At the r2SCAN+rVV10 level, monolayer PdS2 on Ta(110) (remark: the sheet didn't stay whole) shows a work of adhesion W_adh for rigid separation of 6.17 J/m^2, an interfacial separation d_int of 1.80 Å, a WF of the contact of 5.00 eV and an E_vac(with sheet) − E_vac(without sheet) of 0.495 eV.
At the r2SCAN level, Au1 Co1 Fe2 N1 [No. 123] shows a local magnetic moment on Fe of 2.64 μB, a local magnetic moment on Co of 1.59 μB and a local magnetic moment on Au of 0.09 μB.
According to r2SCAN, the (100) facet of Ag1 Ni3 Pd5 [No. 107] has a surface energy σ of 1.3 J/m^2.
At the r2SCAN level, Bi2 Mg4 O9 [No. 165] shows a Bi 6s orbital occupancy per atom of 1.0, an occupied Bi 6s band center relative to the valence band maximum of -8.37 eV, a Bi 6p orbital occupancy per atom of 1.1, an occupied Bi 6p band center relative to the valence band maximum of -3.61 eV, an O 2p orbital occupancy per atom of 5.2 and an occupied O 2p band center relative to the valence band maximum of -1.66 eV.
At the r2SCAN level, Ir1 La2 O5 [No. 87] (remark: has imaginary modes) shows a most negative phonon frequency of -15 cm⁻¹.
According to PET-OMat-S (machine-learned potential), Cs2 F6 Li1 N1 [No. 225] (P = 6 GPa) has an atomic volume of 14 Å^3/atom.
At the r2SCAN+rVV10 level, In1 La1 Mn1 S3 [No. 11] shows a total magnetic moment per atom of 0.0 Bohr magnetons per atom.
According to r2SCAN+rVV10 with HSE06 band edges, interstitial Se in CdZnSe2 [Cm] has a luminescence band width at 300 K for capture of an electron by the defect with charge +1 of 0.28 eV.
According to r2SCAN, C2 N1 Ti3 [No. 71] has a frequency of the highest phonon mode of 734 cm⁻¹, an average phonon frequency of 435 cm⁻¹, an equivalent Debye temperature for the first phonon frequency moment of 834 K, a ZPE of 80.8 meV/atom and an isochoric specific heat capacity (298 K) of 0.572 J/g·K.
At the r2SCAN level, HfRh2Ir [P4/mmm] shows a second-order elastic constant C11 of 384 GPa, a second-order elastic constant C12 of 213 GPa, a second-order elastic constant C13 of 186 GPa, a second-order elastic constant C33 of 396 GPa, a second-order elastic constant C44 of 178 GPa and a second-order elastic constant C66 of 187 GPa.
According to r2SCAN+rVV10, Cu(ClO4)2·8H2O [P21/c] has a calculated electronic band gap of 1.6 eV.
According to r2SCAN, Al9 Pt2 Y1 [No. 141] has an unscreened plasma energy of the conduction electrons of 3.19 eV, a lowest bare plasma energy over all polarisations of 2.75 eV, a lowest plasmon excitation energy of 16.86 eV, a plasmonic quality factor −ε1/ε2 at 633 nm of 0.26, an αs (opaque sample) of 33 % and a daylight transmittance of a 10 nm film of 14 %.
According to r2SCAN, Ca1 O6 Sr2 Te1 [No. 14] has a second-order elastic constant C11 of 202 GPa, a second-order elastic constant C12 of 96.3 GPa, a second-order elastic constant C13 of 76.3 GPa, a second-order elastic constant C22 of 189 GPa, a second-order elastic constant C23 of 65.2 GPa and a second-order elastic constant C33 of 224 GPa.
At the r2SCAN with HSE06 band edges level, Li(i) in carbon [No. 227] (remark: further charges may be stable) shows a transition level ε(0/+1) measured from the VBM of 4.59 eV and a transition level ε(0/+1) measured down from the CBM of 0.71 eV.
According to HSE06+SOC, electron carriers in double perovskite barium yttrium tantalate [No. 225] has a thermopower at 900 K for a doping level of 1e+18 cm⁻³ of -725 μV K⁻¹, a thermopower at 900 K for a doping level of 1e+19 cm⁻³ of -527 μV K⁻¹, a thermopower at 900 K for a doping level of 1e+20 cm⁻³ of -332 μV K⁻¹ and a thermopower at 900 K for a doping level of 1e+21 cm⁻³ of -156 μV K⁻¹.
According to r2SCAN's bands fitted to HSE06's (with spin-orbit coupling), Cu1 Ga1 Se3 Zn1 [No. 8] (temperature: 600, bands: hse06, carriers: electrons, doping: 19) has a HSE06+SOC band gap of the bands used of 1.22 eV.
At the vdW-DF-cx level, Ga(Zn) (site 1 of 4) in Co1 Ir1 Zn6 [No. 25] (1/24 substitution) shows a density of states N(E) averaged over approximately EF ± 0.4 eV of 0.433 states/eV per atom.
According to r2SCAN+rVV10 shifted to the HSE06 gap, KGdTe2 [R-3m] has a long-wavelength index of refraction of 2.51, an electronic dielectric constant of 6.32, a refractive index n (λ = 589 nm) of 2.87, a birefringence Δn at long wavelengths of 0.186, an optical anisotropy Δn (589 nm) of 0.395 and an E_onset (direct absorption, α = 1/μm) of 2.33 eV.
At the r2SCAN level, LaAl3 [Pmmn] shows an intrinsic resistivity at 300 K of 31 micro-ohm cm.
At the HISS level, Mo(Cu) in delafossite LaCuO2 [No. 166] (1/8 substitution) shows a calculated widest DOS gap near the Fermi level EF of 2.106 eV, a calculated E_LUMO − E_HOMO of 2.106 eV and a net spin magnetization integrated over the cell of 5 μB.
According to r2SCAN+SOC, Br6 Se4 Sr1 [No. 2] has a band gap Eg including spin-orbit coupling (r2SCAN) of 1.75 eV.
According to r2SCAN+rVV10, PbY3Mn4Te20 [Pmm2] has a highest magnetic moment on any atom of 4.16 μB, a Js of 0.00 T, an absolute value of the spin polarization at EF of 0.00 % and a magnetic energy difference ΔE = E_other − EFM (lowest-energy other order) of -394 meV per magnetic atom.
According to HSE06, HfScIr2 [P42/mmc] (+2.4% uniaxial strain along [100]) has a σ (uniaxial, tension positive) of 0.034 GPa.
At the a Pourbaix diagram (r2SCAN, with tabulated energies of ions and oxides) level, Hg1 Mg24 O32 Zn7 [No. 111] (pH: 7) shows an aqueous decomposition free energy ΔG_pbx at 1.23 V and pH 7 of 0.37 eV per atom, a fraction of atoms, not counting oxygen and hydrogen, that pass into solution or the gas phase at pH 7 and a potential of 1.23 V of 100 % and a volume ratio of oxygen-containing solid products to the parent phase at pH 7 and 1.23 V of 0.0.
At the r2SCAN level, the (110) facet of Ag1 Au1 Sc1 Y1 [No. 216] (film thickness 7.4 Å) shows a density of states N(E) averaged over approximately EF ± 0.2 eV of 0.891 states/eV per atom.
At the LC-ωPBE level, Ge3 Si2 Sn1 [No. 119] shows a calculated electronic band gap of 5.1 eV.
At the r2SCAN level, Ge1 P3 Sc8 Se4 [No. 166] shows a formation energy of -1.7 eV per atom.
According to HSE06, interstitial Mg in monoclinic ZrO2 [P21/c] (remark: further charges may be stable) has a zero-phonon energy for hole capture at a centre of charge +1 of 4.72 eV, a lattice reorganization energy λ (h⁺ capture, initial q = +1) of 0.91 eV, an average phonon energy for hole capture in charge state +1 of 69 meV, a lower limit on the Huang–Rhys factor for hole capture by a center of charge +1 of 13.1, a classical barrier for nonradiative hole capture in charge state +1 of 4.01 eV and a vertical emission energy for radiative hole capture by the +1 state of 3.82 eV.
According to r2SCAN+rVV10 with HSE06 band edges, Al(Mg) in ordered Mg0.5Cd0.5Te [No. 8] (on the 2a site, fractional coordinates 0, 0, 0) has a transition level ε(0/+1) measured from the VBM of 2.36 eV and a transition level ε(0/+1) measured down from the CBM of 0.03 eV.
According to HSE06+SOC, electron carriers in Ca1 La2 Te4 [No. 122] has a thermopower at 300 K for a doping level of 1e+18 cm⁻³ of -388 μV K⁻¹, a thermopower at 300 K for a doping level of 1e+19 cm⁻³ of -204 μV K⁻¹, a thermopower at 300 K for a doping level of 1e+20 cm⁻³ of -111 μV K⁻¹ and a thermopower at 300 K for a doping level of 1e+21 cm⁻³ of -61 μV K⁻¹.
According to r2SCAN+SOC, holes in the valence band of In6 O12 W1 [No. 148] (remark: The holes are so heavy that they may hop rather than move in bands, which the calculation assumes) has a thermopower at 300 K for a doping level of 1e+18 cm⁻³ of 763 μV K⁻¹, a thermopower at 300 K for a doping level of 1e+19 cm⁻³ of 565 μV K⁻¹, a thermopower at 300 K for a doping level of 1e+20 cm⁻³ of 367 μV K⁻¹ and a thermopower at 300 K for a doping level of 1e+21 cm⁻³ of 174 μV K⁻¹.
At the r2SCAN+rVV10 level, PtF6 [Pnma] shows a cohesive energy with SOC of 2.85 eV per atom.